crystal, symmetry, case, functional, remark, result, measured
ordered Ga0.5Al0.5N, "P4/mmm, tetragonal", at 10 GPa, PBEsol, -, change in volume -3.657 %, -
LiLuO2 (lithium lutetium oxide), "C2/c, monoclinic", -, r2SCAN, -, density 7.53 g/cm³; energy above competing phases 36 meV/atom; cohesive energy 6.04 eV/atom, -
BeZnS2, P-4m2, -2.4% uniaxial strain along [100], PBEsol, without LO-TO splitting, top optical phonon 578 cm⁻¹, -
Sc3Ga5O12 (scandium gallium oxide), "Pm, monoclinic", -, r2SCAN, -, density-of-states mass of the electrons 0.40 mₑ; electron mass in the lightest direction 0.37 mₑ; electron mass in the heaviest direction 0.48 mₑ; electrons' distance to the next band at their edge 0.85 eV; density-of-states mass of the holes 7.52 mₑ; hole mass in the lightest direction 2.10 mₑ, -
zincblende ZnO, -, +0.75% biaxial strain in the (001) plane, PBEsol, -, lowest optical phonon at the zone centre (negative if imaginary) 376.5 cm⁻¹; mean lattice thermal conductivity at 300 K 52.88 W/(m K); lattice thermal conductivity across the c axis at 300 K 52.20 W/(m K); lattice thermal conductivity along the c axis at 300 K 54.23 W/(m K); mean lattice thermal conductivity at 300 K with a single isotope of each element 59.13 W/(m K), "unstrained ZnO (P63mc): thermal conductivity = 54 W/(m K) (single crystal, along c, 300 K); unstrained ZnO (wurtzite, P63mc): thermal conductivity = 0.54 W/(cm K), or 54 W/(m K) (approximate value), thermal conductivity = 60 W/(m K) (in the basal plane)"
Ag2O2(CO3), Imm2, -, r2SCAN, -, density 4.00 g/cm³; energy above competing phases 209 meV/atom; cohesive energy 3.88 eV/atom, -
K2ThF6, P-62m, -, r2SCAN0, -, energy of formation -3.99 eV per atom, -
Ba2TaMoO6 (barium tantalum molybdenum oxide), "Fm-3m, cubic", -, "PBE+U, of the electrons alone, at long wavelengths", -, refractive index 2.328; birefringence 0.000, -
Li3Fe2O5 (lithium iron oxide), "C2/m, monoclinic", -, r2SCAN, -, calculated least direct gap 0.56 eV, -
ferroelectric LiNbO3, R3c, at 8 GPa, LAK, -, volume 10.3 Å³ per atom, "LiNbO3 (R3c) at ambient pressure: volume = 10.62 Å³/atom (300 K, diffraction)"
InP (indium phosphide), -, "+1.5% uniaxial strain along [001], other dimensions held", PET-MAD-S 1.6 (machine-learned potential), -, "energy relative to the unstrained cell 1.729 meV/atom; uniaxial stress, positive in tension 1.375 GPa", -
Li-Mg-Ga compound LiMgGa, "P-62m, hexagonal", "wavelength: 350, thickness: 10", PBEsol, -, least plasma energy over polarisations 4.31 eV; ratio of the second-greatest to the greatest of the three principal plasma energies 0.72; reflectance at 350 nm 77 %; plasmonic quality −ε1/ε2 at 350 nm 1.78; lightness L* 89; redness a* -1, -
Pb2Hg4CdF10 (lead mercury cadmium fluoride), "P4/nmm, tetragonal", -, r2SCAN, -, density 8.56 g/cm³; energy above competing phases 30 meV/atom; cohesive energy 2.97 eV/atom, -
LuYSb2, R-3m, -, r2SCAN+rVV10, -, energy of formation -1.31 eV per atom, -
Nb, Im-3m, -, PET-OMAD-S (machine-learned potential), -, longitudinal speed of sound in a polycrystal 4.486 km/s; transverse speed of sound in a polycrystal 1.589 km/s; elastic Debye temperature 206.8 K, "longitudinal speed of sound = 4.92 km/s (polycrystal, 293 K), transverse speed of sound = 2.039 km/s (bcc, polycrystal, textured, <110> along BD), Debye temperature = 275 K (bcc, calorimetric, approximate)"
β-NaN3, -, at 7.5 GPa, PBEsol, -, mean electron mass 1.32 electron masses, -